First-principles data

MACE-MPA-0 (machine-learned potential) gives tetragonal CdHg2BeTe4 (I-4) an elastic stiffness coefficient c44 of 22.03 GPa, a Hill-averaged Poisson ratio of 0.324, a longitudinal sound velocity v_l (polycrystalline) of 2.991 km/s, an aggregate shear-wave velocity V_S of 1.528 km/s and a Debye temperature (elastic) of 159.0 K.
r2SCAN+rVV10 predicts that C17H17ClN2O3 (P-1) has an average volume per atom of 9.4 A^3/atom.
vdW-DF predicts that cubic CaAg5 (F-43m) has an electronic DOS in a window of about ±0.2 eV centered on the Fermi energy of 0.409 states/eV per atom.
r2SCAN+rVV10 gives MnN2S2 (P-1) an average volume per atom of 18.6 A^3/atom.
r2SCAN+rVV10 gives rhombohedral Bi (R-3m) a rate of change of the top mode's frequency with pressure of -1.9 cm-1/GPa, a mode Grüneisen parameter of the highest-frequency phonon of -0.50, a lowest mode Grüneisen parameter γ_i, excluding modes below 50 cm-1 of -1.6 and a B of 31 GPa. As measured, it has a bulk modulus of 31.5 GPa (298 K, isothermal).
r2SCAN on a learned potential's paths gives interstitial N (N_i) diffusion in tetragonal BiTh2N2 (I4/mmm) (path: the easiest that leads in all three directions) a 3D migration barrier of 2.29 eV.
DFT-r2SCAN predicts that Ga2AsP(001) contacted by ScAg4 has an interfacial energy γ of 0.15 J m-2.
r2SCAN shifted to the HSE06 gap gives triclinic K2AgClF6 (P-1) a computed absorption threshold measured from the band-gap energy of 0.23 eV, a direct absorption onset at α = 10 μm⁻¹ of 4.87 eV, an absorption coefficient at 589 nm from direct transitions of 0.00 per μm and an ideal PCE at 0.5 μm absorber thickness (direct transitions only) of 2.9 %.
r2SCAN+U+rVV10 predicts that Cs2TlMoCl6 (Fm-3m) has an electron DOS effective mass of 6.1 m₀, an effective density of states at the conduction band edge at 300 K of 3.8e+20 cm^-3, a gap to the next-higher conduction band in the same spin channel of 0.00 eV, a hole eff. mass of 4.8 m₀, a density of states effective mass of holes of 5.9 m₀ and a 300 K effective density of valence-band states N_V of 3.6e+20 cm^-3.
r2SCAN shifted to the HSE06 gap gives trigonal CsAgTiF6 (P312) a long-wavelength refractive index of 1.49, an ε_∞ of 2.21, a refractive index at a wavelength of 589 nm of 1.50, a zero-frequency electronic birefringence Δn(0) of 0.024, a Δn(589 nm) of 0.028 and an Abbe number V_d of 45.
MACE-MPA-0 (machine-learned potential) gives monoclinic Ti2Bi5Se12 (C2/m) a lowest zone-centre optic mode frequency (negative when imaginary) of 15.05 cm-1.
DFT-PBEsol gives cubic Rb2CaZnF6 (Fm-3m) a lowest zone-centre optic mode frequency (negative when imaginary) of 58.63 cm-1, an average high-frequency dielectric constant of 2.346, an orientationally averaged refractive index in the long-wavelength limit of 1.532 and a birefringence (n_e − n_o) of 0.000.
PET-OMAD-S (machine-learned potential) gives BaSrAu2P2 (P-3m1) a lowest zone-centre optic mode frequency (negative when imaginary) of 57.77 cm-1.
DFT-r2SCAN gives orthorhombic YGe3 (Cmcm) a plasma energy of 5.18 eV, a r.m.s. Fermi speed of 8.44 ×10⁵ m/s, a resistivity–mean free path product (ρλ) of 16.6 ×10⁻¹⁶ Ω m², a minimum plasma frequency of 2.77 eV, a highest plasma frequency ω_p in any direction of 6.24 eV and a ρ_0λ along the best axis of 12.2 ×10⁻¹⁶ Ω m².
DFT-r2SCAN predicts that Ni6In2C (Fm-3m) has a Ni-3d N(E_F) per eV per Ni atom of 0.85, an In-5s N(E_F) per eV per In atom of 0.027, an In-5p N(E_F) per eV per In atom of 0.39 and a C-2p N(E_F) per eV per C atom of 0.42.
DFT-r2SCAN gives CrCoIrPdPtZn3 (P4mm) a density of 12.26 g/cm³, an E_coh per atom of 3.98 eV atom⁻¹ and a DOS(E_F) of 0.435 per eV per atom.
r2SCAN+rVV10 gives tetragonal Tl2RuCl6 (I4/mmm) a hull distance of 0.0 meV per atom, an E_coh per atom of 3.21 eV atom⁻¹, a density of 5.31 g/cm³ and a SOC-corrected formation energy of -1.026 eV atom⁻¹.
DFT-HSE06 gives Ca on Hf's site next to Ti on Hf's site in monoclinic HfO2 (P21/c) (remark: the host may rearrange around Ca_Hf–Ti_Hf(+1)) a total magnetic moment in charge state +1 of 1 μB.
r2SCAN with HSE06 band edges predicts that a Ba-site vacancy in rhombohedral Ba2MgB6O12 (R-3) has a number of singly occupied orbitals in the -1 charge state of 1 and a number of singly occupied orbitals in the -2 charge state of 0.00.
DFT-r2SCAN gives a Ge atom occupying an Al lattice site adjacent to a S atom occupying a N lattice site in wurtzite AlN a (2+/0) level relative to the valence band maximum of 3.27 eV, a (0/-) level relative to the valence band maximum of 4.67 eV and a (-/2-) level relative to the valence band maximum of 5.01 eV.
optPBE-vdW predicts that monoclinic TeSe2 (C2) (uniaxial strain ∥ [010]: +1.6%) (remark: doubtful: it relaxed to a cell whose proportions differ from the given one's by over 8%) has a computed bandgap of 0.55 eV.
DFT-HSE06 gives EuGa2I6 (R3) a computed bandgap of 3.00 eV.
r2SCAN+rVV10 gives trigonal TaNiTe2 (P3m1) a magnetisation μ_0M of 0.076 T and a DOS spin polarization at E_F of -13 %.
r2SCAN+rVV10 predicts that cubic Ca3SbBr3 (Pm-3m) has a hull distance of 0.0 meV per atom, an E_coh per atom of 3.92 eV atom⁻¹, a density of 3.58 g/cm³ and a SOC-corrected formation energy of -1.936 eV atom⁻¹.
DFT-PBEsol gives vacancy-ordered double perovskite Rb2PdBr6 an average volume per atom of 30.5 A^3/atom. Experimentally, it has a volume of 27.94 Å³/atom (diffraction).
DFT-HSE06 gives Pb7Cl2F12 (P-6) a computed bandgap of 5.39 eV.
DFT-r2SCAN gives tetragonal Ca2Rh4GaAs3 (P-4m2) a L* of 78, a CIE a* of 0.00, a CIE b* of 8 and a chroma in the CIE L*a*b* colour space of 8.
DFT-HSE06 gives a F atom occupying a Se lattice site in monoclinic As2Se3 (C2/m) (4i site at (0.27, 0, 0.33)) a (+/-) level relative to the valence band maximum of 0.70 eV and a (+/-) level's depth below the conduction band minimum of 0.30 eV.
DFT-r2SCAN predicts that orthorhombic BaAlSn2 (Cmcm) has an ε′(633 nm) of 5.4 and an absorptive part ε_2 of the complex permittivity for 633 nm light of 18.
r2SCAN+rVV10 gives tetragonal Zr8TiNbZn2Sb4 (I-42m) a ΔH_f of -0.67 eV atom⁻¹.
DFT-r2SCAN gives cubic LaYPtAg (F-43m) a plasma energy of 4.65 eV, a r.m.s. Fermi speed of 5.55 ×10⁵ m/s and a resistivity–mean free path product (ρλ) of 13.0 ×10⁻¹⁶ Ω m².
r2SCAN with HSE06 band edges predicts that a S-site vacancy in monoclinic Ag4P2S7 (C2/c) (8f (0.0, 0.37, 0.6), growth conditions giving the lowest defect formation energy) (remark: further charges may be stable) has an E_form at the VBM (q = 0) of 1.00 eV.